cuprite-type Ag2O; DFT-r2SCAN; volume per atom: 17.9 Å3/atom; vs lab value: volume 17.50 Å³/atom (diffraction)